compound & space group & functional & result & experiment \\
\hline
cubic CsSnCl3 & Pm-3m & r2SCAN shifted to the HSE06 gap with spin–orbit coupling & RI (long-wavelength limit) 2.27; ion-clamped dielectric constant 5.17; n at 589 nm 2.39; direct-transition absorption onset at α = 1 × 10⁴ cm⁻¹ 0.94 eV; theoretical excess of the optical onset over the energy gap 0.15 eV; direct-transition absorption onset at α = 10 × 10⁴ cm⁻¹ 2.20 eV & - \\
orthorhombic LiTlThS₃ & Cmcm & r2SCAN+rVV10 shifted to the HSE06 gap & RI (long-wavelength limit) 2.47; ion-clamped dielectric constant 6.09; n at 589 nm 2.63; long-wavelength Δn 0.116; 589 nm birefringence 0.137; νd 12 & - \\
Sr2ScRhO5 & Cmc21 & r2SCAN shifted to the HSE06 gap & RI (long-wavelength limit) 2.13; ion-clamped dielectric constant 4.56; n at 589 nm 2.21; long-wavelength Δn 0.199; 589 nm birefringence 0.246; νd 18 & - \\
orthorhombic Cs₂Ag₂SnTe₄ & Fmm2 & r2SCAN+rVV10 shifted to the HSE06 gap & RI (long-wavelength limit) 2.73; ion-clamped dielectric constant 7.45; n at 589 nm 3.80; long-wavelength Δn 0.391; 589 nm birefringence 1.203; direct-transition absorption onset at α = 1 × 10⁴ cm⁻¹ 1.71 eV & - \\
VCoSi & F-43m & r2SCAN shifted to the HSE06 gap & RI (long-wavelength limit) 4.55; ion-clamped dielectric constant 20.7; n at 589 nm 6.62; direct-transition absorption onset at α = 1 × 10⁴ cm⁻¹ 2.01 eV; theoretical excess of the optical onset over the energy gap 0.48 eV; direct-transition absorption onset at α = 10 × 10⁴ cm⁻¹ 2.17 eV & - \\
MgZnSi2O6 & C2/c & r2SCAN shifted to the HSE06 gap & RI (long-wavelength limit) 1.65; ion-clamped dielectric constant 2.73; n at 589 nm 1.66; long-wavelength Δn 0.035; 589 nm birefringence 0.037; νd 73 & - \\
monoclinic Tl₂HfI₄Cl₂ & C2/m & r2SCAN+rVV10 shifted to the HSE06 gap & RI (long-wavelength limit) 2.28; ion-clamped dielectric constant 5.19; n at 589 nm 2.42; long-wavelength Δn 0.075; 589 nm birefringence 0.107; νd 11 & - \\
Rb6CaBr8 & R-3 & r2SCAN+rVV10 shifted to the HSE06 gap & RI (long-wavelength limit) 1.65; ion-clamped dielectric constant 2.72; n at 589 nm 1.67; long-wavelength Δn 0.001; 589 nm birefringence 0.002; νd 38 & - \\
tetragonal Sr₂La₂CuTi₃O₁₂ & P4/mmm & r2SCAN shifted to the HSE06 gap & RI (long-wavelength limit) 2.23; ion-clamped dielectric constant 4.96; n at 589 nm 2.41; long-wavelength Δn 0.099; 589 nm birefringence 0.285; direct-transition absorption onset at α = 1 × 10⁴ cm⁻¹ 2.54 eV & - \\
CsUOsO6 & Imma & r2SCAN shifted to the HSE06 gap & RI (long-wavelength limit) 2.59; ion-clamped dielectric constant 6.71; n at 589 nm 3.99; long-wavelength Δn 0.745; 589 nm birefringence 3.148; direct-transition absorption onset at α = 1 × 10⁴ cm⁻¹ 1.93 eV & - \\
triclinic Fe₄O₅F₃ & P1̄ & r2SCAN+U shifted to the HSE06 gap & RI (long-wavelength limit) 2.45; ion-clamped dielectric constant 6.02; n at 589 nm 2.48; long-wavelength Δn 0.358; 589 nm birefringence 1.377; direct-transition absorption onset at α = 1 × 10⁴ cm⁻¹ 1.53 eV & - \\
orthorhombic Cs₂ZnTe₂ & Ibam & r2SCAN+rVV10 shifted to the HSE06 gap & RI (long-wavelength limit) 2.19; ion-clamped dielectric constant 4.79; n at 589 nm 2.34; long-wavelength Δn 0.116; 589 nm birefringence 0.143; νd 10 & - \\
orthorhombic SrCaCdAsP & Cmc2₁ & r2SCAN+rVV10 shifted to the HSE06 gap & RI (long-wavelength limit) 2.95; ion-clamped dielectric constant 8.68; n at 589 nm 3.48; long-wavelength Δn 0.089; 589 nm birefringence 0.269; direct-transition absorption onset at α = 1 × 10⁴ cm⁻¹ 1.74 eV & - \\
triclinic C₂₆H₄₀P₂ & P1̄ & r2SCAN+rVV10 shifted to the HSE06 gap & RI (long-wavelength limit) 1.72; ion-clamped dielectric constant 2.96; n at 589 nm 1.76; long-wavelength Δn 0.174; 589 nm birefringence 0.199; νd 29 & - \\
monoclinic Rb₃Sm₂YTe₆ & C2/m & r2SCAN+rVV10 shifted to the HSE06 gap & RI (long-wavelength limit) 2.47; ion-clamped dielectric constant 6.10; n at 589 nm 2.77; long-wavelength Δn 0.157; 589 nm birefringence 0.287; direct-transition absorption onset at α = 1 × 10⁴ cm⁻¹ 2.79 eV & - \\
InUCl4 & C2/c & r2SCAN+U shifted to the HSE06 gap & RI (long-wavelength limit) 1.89; ion-clamped dielectric constant 3.56; n at 589 nm 1.97; long-wavelength Δn 0.038; 589 nm birefringence 0.047; νd 11 & - \\
monoclinic Rb₂KCeF₆ & P2₁/c & r2SCAN+U shifted to the HSE06 gap & RI (long-wavelength limit) 1.43; ion-clamped dielectric constant 2.04; n at 589 nm 1.44; long-wavelength Δn 0.004; 589 nm birefringence 0.004; νd 82 & - \\
orthorhombic KUNbO₆ & Pnma & r2SCAN shifted to the HSE06 gap & RI (long-wavelength limit) 2.03; ion-clamped dielectric constant 4.13; n at 589 nm 2.09; long-wavelength Δn 0.058; 589 nm birefringence 0.057; νd 24 & - \\
NbO2Br & Pnma & r2SCAN+rVV10 shifted to the HSE06 gap & RI (long-wavelength limit) 2.30; ion-clamped dielectric constant 5.29; n at 589 nm 2.43; long-wavelength Δn 0.072; 589 nm birefringence 0.077; νd 12 & - \\
Ge5Si11 & Cm & r2SCAN shifted to the HSE06 gap & RI (long-wavelength limit) 3.44; ion-clamped dielectric constant 11.9; n at 589 nm 3.98; long-wavelength Δn 0.013; 589 nm birefringence 0.031; direct-transition absorption onset at α = 1 × 10⁴ cm⁻¹ 2.41 eV & - \\
rhombohedral Cs₃K₂AuBi₂ & R3̄m & r2SCAN shifted to the HSE06 gap with spin–orbit coupling & RI (long-wavelength limit) 2.82; ion-clamped dielectric constant 7.95; n at 589 nm 3.40; long-wavelength Δn 0.602; 589 nm birefringence 0.943; direct-transition absorption onset at α = 1 × 10⁴ cm⁻¹ 1.25 eV & - \\
triclinic Cd₂(PO₄)(OH) & P1̄ & r2SCAN shifted to the HSE06 gap & RI (long-wavelength limit) 1.68; ion-clamped dielectric constant 2.83; n at 589 nm 1.70; long-wavelength Δn 0.036; 589 nm birefringence 0.039; νd 49 & - \\
triclinic Co₂MnV₃(PO₄)₆ & P1 & r2SCAN+U shifted to the HSE06 gap & RI (long-wavelength limit) 1.95; ion-clamped dielectric constant 3.81; n at 589 nm 1.71; long-wavelength Δn 0.117; 589 nm birefringence 0.233; direct-transition absorption onset at α = 1 × 10⁴ cm⁻¹ 1.62 eV & - \\
rhombohedral Na₄NdSm₃Se₈ & R3̄m & r2SCAN+rVV10 shifted to the HSE06 gap & RI (long-wavelength limit) 2.40; ion-clamped dielectric constant 5.75; n at 589 nm 2.58; long-wavelength Δn 0.138; 589 nm birefringence 0.190; direct-transition absorption onset at α = 1 × 10⁴ cm⁻¹ 3.30 eV & - \\
monoclinic Cs₃Ca₂PuO₆ & C2/m & r2SCAN shifted to the HSE06 gap & RI (long-wavelength limit) 1.90; ion-clamped dielectric constant 3.60; n at 589 nm 1.93; long-wavelength Δn 0.036; 589 nm birefringence 0.035; νd 31 & - \\
monoclinic C₄H₁₄Cl₄N₂Sn & P2₁/c & r2SCAN+rVV10 shifted to the HSE06 gap & RI (long-wavelength limit) 1.68; ion-clamped dielectric constant 2.83; n at 589 nm 1.70; long-wavelength Δn 0.019; 589 nm birefringence 0.020; νd 44 & - \\
Na2NiAlO4 & P2/m & r2SCAN+U shifted to the HSE06 gap & RI (long-wavelength limit) 2.13; ion-clamped dielectric constant 4.55; n at 589 nm 2.91; long-wavelength Δn 0.510; 589 nm birefringence 1.838; direct-transition absorption onset at α = 1 × 10⁴ cm⁻¹ 2.13 eV & - \\
Sr4P2Te & Fd-3m & r2SCAN+rVV10 shifted to the HSE06 gap & RI (long-wavelength limit) 2.24; ion-clamped dielectric constant 5.02; n at 589 nm 2.47; direct-transition absorption onset at α = 1 × 10⁴ cm⁻¹ 2.81 eV; theoretical excess of the optical onset over the energy gap 0.72 eV; direct-transition absorption onset at α = 10 × 10⁴ cm⁻¹ 2.99 eV & - \\
cubic RbC₁₀ & Im3̄ & r2SCAN shifted to the HSE06 gap & RI (long-wavelength limit) 3.69; ion-clamped dielectric constant 13.7; n at 589 nm 3.06; direct-transition absorption onset at α = 1 × 10⁴ cm⁻¹ 0.85 eV; theoretical excess of the optical onset over the energy gap 0.04 eV; direct-transition absorption onset at α = 10 × 10⁴ cm⁻¹ 0.88 eV & electronic permittivity = 7.1 (low-frequency limit of electronic response from energy loss function, EELS) \\
CsPbF3 & R3c & r2SCAN shifted to the HSE06 gap with spin–orbit coupling & RI (long-wavelength limit) 1.71; ion-clamped dielectric constant 2.92; n at 589 nm 1.75; long-wavelength Δn 0.000; 589 nm birefringence 0.002; νd 25 & CsPbF3 (Pm-3m): refractive index = 1.599 (powder, at 589 nm, grain immersion) \\
RbNaZn2Sb2 & P-3m1 & r2SCAN+rVV10 shifted to the HSE06 gap & RI (long-wavelength limit) 3.07; ion-clamped dielectric constant 9.41; n at 589 nm 3.52; long-wavelength Δn 0.801; 589 nm birefringence 0.846; direct-transition absorption onset at α = 1 × 10⁴ cm⁻¹ 1.58 eV & - \\
CuMoO4 & P-1 & r2SCAN shifted to the HSE06 gap & RI (long-wavelength limit) 2.15; ion-clamped dielectric constant 4.60; n at 589 nm 2.21; long-wavelength Δn 0.190; 589 nm birefringence 0.236; νd 23 & - \\